DFT results

Experiment gives Fe2VO4 (cubic inverse spinel, Fd-3m) a saturation moment per atom of 0.1043 μB (powder, 77 K, magnetometry). At the r2SCAN+U level, Fe2VO4 (space group C2/m) shows a largest atomic moment of 3.71 μB, a magnetisation of 0.15 T and a lead of parallel spins over the best other order of -149 meV per magnetic atom.

At the r2SCAN, from the Fermi surface level, shandite (Pb2Ni3S2) shows a mean plasma frequency of 2.04 eV.

Measurements on CsFeF3 (6H, P63/mmc) find a saturation moment per atom of 0.28 μB. At the DFT-PBE level, CsFeF3 (space group Imm2) shows a net magnetic moment of 0.80 μB/atom.

At the DFT (r2SCAN) level, NaLiSc2O4 (sodium lithium scandium oxide) (space group R-3m) shows a density of 3.51 g/cm³, an energy above competing phases of 24 meV/atom and a cohesive energy of 5.92 eV/atom.

At the hybrid DFT (HSE06) level, CsLu2F7 (cesium lutetium fluoride) (space group Cmmm) shows a theoretical band gap of 8.73 eV.

According to DFT (r2SCAN), Mn4MoB2P (space group I4/mcm) has a largest atomic moment of 2.59 μB, a magnetisation of 1.30 T, a size of the spin polarisation at Fermi level of 28 % and a lead of parallel spins over the best other order of 29.2 meV per magnetic atom.

According to r2SCAN+rVV10, Sr4Ge4SeS7 (space group P21) has a change of the mean refractive index with pressure of 44.45 10⁻³ per GPa, a largest stress-optic coefficient of 44.65 per TPa, a largest acousto-optic figure of merit for longitudinal sound of 172.54 10⁻¹⁵ s³/kg and a largest Brillouin figure n⁷p²/ρv of 9128 10⁻⁹ m² s/kg.

At the WC level, L12 TiPd3 (space group Pm-3m) shows a mean Fermi velocity of 2.531 10⁵ m/s.

According to DFT (r2SCAN), the Ca-Mg-Pd compound CaMg2Pd (space group Cmcm) has a share of sunlight that a flat surface absorbs of 24 %, a plasmonic quality −ε1/ε2 at 350 nm of 0.92, a reflectance at 350 nm of 55 %, a transmittance of daylight through a film 10 nm thick of 46 %, a contrast of the reflectance between polarisations at 350 nm of 15 points and a ratio of the second-greatest to the greatest of the three principal plasma energies of 0.81.

At the hybrid DFT (HSE06) level, Li5GaO4 (space group Pbca) shows a formation energy of -2.00 eV/atom.

At the DFT (r2SCAN) level, Cd_Mg× in MgCdSn2O6 (magnesium cadmium tin oxide) (space group R3) (supercell size: 40 atoms) shows a theoretical widest gap near the Fermi level of 2.346 eV and a theoretical gap between filled and empty levels of 2.346 eV.

At the r2SCAN+U+rVV10 level, CoNbI6 (cobalt niobium iodide) (space group Pc) shows a theoretical least direct gap of 0.31 eV.

According to DFT (r2SCAN), Pd5HgSe (palladium mercury selenide) (space group P4/mmm) has a volume of 16.6 Å³/atom.

According to PBE+D3(BJ), MgZnF4 (magnesium zinc fluoride) (space group I41md) (remark: doubtful) has a hole mass (harmonic mean over directions) of 2.882 m_e.

At the DFT (r2SCAN) level, BaS2 (barium sulfide) (space group I4/mcm) shows a formation energy of -1.64 eV/atom.

At the r2SCAN+rVV10 level, Na3Mo2Br9 (sodium molybdenum bromide) (space group Cm) shows a volume of 29.0 Å³/atom.